Computed values

Ag3VS4 in C2/c was studied in r²SCAN, where its calculated least direct gap equals 0.94 eV.
In the lab, CaAl2(Si2O7)(OH)2(H2O) (lawsonite, Cmcm) shows a density of 3.1 g/cm³. Within r²SCAN, CaAl2Si2O7(OH)2·H2O in Pnma is found to have an energy above hull of 0.0 meV/atom, a cohesive energy of 5.53 eV/atom and a density of 3.10 g/cm³.
Within r²SCAN, the (100) germania surface in P2_1/c is found to have a surface energy of 1.46 J/m2.
Measurements on Al0.5In0.5P (alloy, F-43m) find a smallest direct gap of 2.61 eV (film, 6e+17 carriers per cm³, p-type cladding layer in laser structure, photoreflectance). InAlP2 in I-42d was studied in HSEsol, where its calculated least direct gap equals 2.23 eV.
Co2Si(001) [Pnma]/K3OI(100) [Pm-3m] was studied in r2SCAN+rVV10 with HSE06 band edges (remark: this method failed a lab check: a barrier's change between two metals on one substrate), where its electron barrier equals -0.14 eV and its hole barrier equals 2.50 eV.
Within r2SCAN+rVV10, chalcopyrite lithium indium selenide is found to have a quadrupole coupling size (In) of 2.76 MHz, a highest NQR line (In) of 0.460 MHz, a field gradient Vzz (Se) of -23.3 ×10²¹ V/m² and a field gradient's asymmetry (Se) of 0.65.
KZnRuCl6 in P312 was studied in r2SCAN+rVV10 shifted to the HSE06 gap, where its refractive index at long wavelengths equals 1.87, its electronic permittivity equals 3.49, its refractive index at 589 nm equals 2.16, its birefringence at long wavelengths equals 0.084, its birefringence at 589 nm equals 0.402 and its onset of direct absorption at 1 per μm equals 2.07 eV.
In the lab, Cs7Cu6F19 (P21/c) shows a volume of 17.63 Å³/atom (diffraction). Cs7Cu6F19 in P2_1/c was studied in r2SCAN+U, where its volume equals 17.6 Å³/atom.
TiMnIrCu in P4_2/mmc was studied in PET-OMat-S (machine-learned potential), where its energy of formation equals -0.35 eV/atom.
Within r2SCAN+rVV10, C4H10Bi in P2_1/c is found to have a distance to the next valence band of 0.43 eV.
the (10-2) GdTa3O9 surface in P2_1/m (terminated by 2 O over 2 O and O, from the bulk band edges) was studied in HSE06, where its surface electron affinity equals 3.75 eV.
Within r²SCAN, Sc6SbO12 in R-3 is found to have a rms displacement at 298 K (Sc, c) of 0.075 Å, a rms displacement at 298 K (Sc, perpendicular to c) of 0.080 Å, a rms displacement at 298 K (Sb, c) of 0.057 Å, a rms displacement at 298 K (Sb, perpendicular to c) of 0.055 Å, a rms displacement at 298 K (O, c) of 0.080 Å and a rms displacement at 298 K (O, perpendicular to c) of 0.086 Å.